DFT results

DFT-r2SCAN run on tetragonal lanthanum oxybromide (P4/nmm) finished: cell volume per atom = 22 Å³ per atom [measured: volume 21.31 Å³/atom (diffraction)]